DFT results

In experiments on ZnS (F-43m), the volume is 19.84 Å³/atom (diffraction). With PBEsol, we obtain for sphalerite (zinc sulfide) a volume of 19.2 Å³/atom.